crystal, symmetry, case, measured, functional, remark, result
Ga4Al2O9, C2/m, carriers: electrons, -, HSE, -, "electron mass in HSE06, in the lightest direction 0.31 mₑ; electron mass in HSE06, in the heaviest direction 0.34 mₑ; assured density-of-states mass of the electrons in HSE06 0.32 mₑ; least vertical distance from the electrons' band to the next, near its edge, in HSE06 2.69 eV; least vertical distance from the electrons' band to the next, near its edge, in HSE06, up to 5 eV 2.69 eV"
Nb₆Mg₃O₁₁, "P-3m1, trigonal", -, volume 11.80 Å³/atom (diffraction), r2SCAN+rVV10, -, volume 12 Å³/atom
AlCu₆Si, "Pmm2, orthorhombic", -, -, r²SCAN, -, density 7.66 g/cm³; energy above competing phases 12 meV/atom; cohesive energy 4.08 eV/atom; states at Fermi level 0.27 per eV per atom
PbTeO₃(110) surface, "P4₁, tetragonal", "top layer half a plane of Pb₂Te₂, then 2 O", -, r²SCAN, -, outer atoms move out from slab middle (Pb) 0.00 Å; outer atoms move out from slab middle (Te) -0.22 Å
IrSi/ZnO(0001) contact, -, -, -, r2SCAN with HSE06 band edges, this method failed its lab check, electron barrier 0.44 eV; hole barrier 2.06 eV
NiFeV₂, "P4/mmm, tetragonal", -, -, r²SCAN, -, interband ε2 (0.5 eV) 63; interband ε2 (0.75 eV) 43; interband ε2 (1 eV) 37; interband ε2 (1.25 eV) 33; interband ε2 (1.5 eV) 24; interband ε2 (2 eV) 20
VZn₂N₃, "Cmc2₁, orthorhombic", -, -, Boltzmann equation in r2SCAN, -, "share of the lattice thermal conductivity that is tunnelling between modes at 300 K by the Boltzmann equation in r2SCAN 0.67 %; ratio of the best direction's lattice thermal conductivity to the worst's at 300 K by the Boltzmann equation in r2SCAN 1.06; lattice thermal conductivity in its worst direction at 300 K by the Boltzmann equation in r2SCAN 27.00 W/(m K); mean width of the phonons, as a share of their frequency, at 300 K by the Boltzmann equation in r2SCAN 1.28 %; mean lattice thermal conductivity at 300 K by the Boltzmann equation in r2SCAN 27.60 W/(m K); mean lattice thermal conductivity in r2SCAN at 300 K in grains of 50 nm 6.7 W/(m K)"
HfNb2WO10, P4, at 10 GPa, -, AM05, -, mean electron effective mass 1.56 m_e
PdLa₄N, "C2/c, monoclinic", -, -, r²SCAN, -, formation energy -0.7 eV/atom
PuCuCs₂Br₆, "C2/m, monoclinic", -, -, r2SCAN+rVV10, -, electron density of states mass 7.1 m_e; effective density of conduction states at 300 K 4.8e+20 per cm³; distance to the next conduction band of its spin 0.00 eV; distance to the conduction bottom of the other spin 1.65 eV; hole mass 20 m_e; hole density of states mass 10 m_e
Pt₃Ni₂Y, "P6/mmm, hexagonal", -, -, r²SCAN, -, calculated band gap with spin-orbit coupling 0.00 eV
U₂YTl₃Se₆, "C2/m, monoclinic", -, -, r2SCAN+rVV10, -, largest spin moment within a sphere 2.61 μB
tetradymite-type Sb₂Te₂Se, -, "Se 3d core level, reference: 2H-NbSe2, in space group 194", -, r²SCAN, -, binding energy from the valence band top 53.70 eV; binding energy shift 0.60 eV; initial state part of the shift 0.71 eV; screening part of the shift -0.10 eV
InMn₂O₅, "Pbam, orthorhombic", -, -, r2SCAN+U, -, largest spin moment within a sphere 3.28 μB; mean spin splitting in the top 1 eV of filled states 0.034 eV; mean spin splitting in the bottom 1 eV of empty states 0.014 eV; best other order less best altermagnet 1.7 meV per magnetic atom
Al₈Cu₄Eu, "I4/mmm, tetragonal", -, -, r²SCAN, -, plasma frequency 3.77 eV; rms Fermi velocity 5.90 ×10⁵ m/s; resistivity times mean free path 22.1 ×10⁻¹⁶ Ω m²; lowest plasma frequency 3.54 eV; highest plasma frequency 4.18 eV; resistivity times mean free path along best axis 17.8 ×10⁻¹⁶ Ω m²
TiPt₂CuO₇, "P2/m, monoclinic", -, -, r2SCAN+U, -, calculated band gap 0.0 eV
MgI₂, "R-3m, rhombohedral", "nanosheet, thickness of 2 layers", -, HSE06+D3, -, cleavage energy 0.1 J/m2
BiAg₅Pd₆, "Immm, orthorhombic", -, -, r²SCAN, -, nearest neighbours (Pd–Ag) 2.73 Å; nearest neighbours (Pd–Bi) 2.76 Å
PbBa₂S₃, "P-3m1, trigonal", -, -, WC, -, volume 30 Å³/atom
LaPt2In5, Immm, -, -, r²SCAN, -, reflectance (450 nm) 61 %; reflectance (550 nm) 61 %; reflectance (633 nm) 62 %; reflectance (650 nm) 62 %
"F-43m AlAs(111)B on F-43m AlP(111)A, fit 4", -, -, -, HSE, not checked against measurements, valence offset (film less substrate) 0.69 eV; conduction offset (film less substrate) 0.41 eV
SnSr₂S₄, "Ama2, orthorhombic", "Li incorporated on the Sr sublattice, 4b position, fractional coordinates 0.25, 0.19, 0.46, optimal growth conditions for forming the defect", -, r2SCAN+rVV10 with HSE06 band edges, further charges may be stable, formation energy with Fermi level at valence band top (charge +1) 0.52 eV; formation energy with Fermi level at valence band top (charge -1) 2.13 eV
Pt7In, Fm-3m, -, -, r²SCAN, -, permittivity at 633 nm (ε1) -15; permittivity at 633 nm (ε2) 16
MgTiO3, R32, R32 order with 12% unlike pairs, "MgTiO3 (R-3): formation enthalpy -1570 kJ/mol (298 K, Kubaschewski's thermochemical tables)", WC, doubtful: it includes the strain energy of another functional's geometry, formation energy -3.0 eV/atom
LaSbO4, P21/c, "Si on Sb's site, in the growth that favours it most", -, r2SCAN with HSE06 band edges, further charges may be stable, formation energy with Fermi level in mid gap 1.76 eV
SrMnInP, P4/nmm, -, -, r2SCAN+rVV10, -, density of states within about 0.2 eV of the Fermi level 0.558 states/eV per atom; spin polarisation near the Fermi level -27.64 %; largest spin moment on one atom 3.989 μB
CoBiF₅, "C2/c, monoclinic", -, -, r2SCAN+U, -, energy above hull 65 meV/atom; density 5.51 g/cm³; formation energy with spin-orbit coupling -2.362 eV/atom
SrLa2Fe2O7, I4mm, "(102) surface, ending in FeO2 over FeO2 and La and, on the other side, ending in Sr over O", -, r2SCAN+U, -, mean tensile surface stress averaged over directions 0.9 N/m
C10H5BrO3, P-1, -, -, r2SCAN+rVV10, -, "electrons per atom (filled shells, C 2p) 2.6; band centre from the valence band top (filled shells, C 2p) -5.23 eV; electrons per atom (filled shells, H 1s) 0.7; band centre from the valence band top (filled shells, H 1s) -6.05 eV; electrons per atom (filled shells, O 2p) 4.3; band centre from the valence band top (filled shells, O 2p) -3.88 eV"
NaKTe, "Pnma, orthorhombic", "Na-on-K antisite defect, under the most favorable growth conditions for the defect", -, r2SCAN+rVV10 with HSE06 band edges, -, formation energy with Fermi level at valence band top (charge +1) -0.05 eV; formation energy with Fermi level at valence band top (charge 0) 0.12 eV
InAs, "P4₂/mnm, tetragonal", -, "InAs (cubic, F-43m): electron mass 0.023 m_e; InAs (zincblende, F-43m): electron mass 0.024 m_e", r2SCAN+rVV10, -, electron mass (in the ab plane) 0.028 m_e; electron mass (along c) 0.029 m_e
U₃MnK₂O₁₁, "R-3c, rhombohedral", -, -, r2SCAN+U, -, effective density of valence states at 300 K 1.6e+20 per cm³; distance to the next valence band of its spin 0.00 eV; distance to the valence top of the other spin 0.45 eV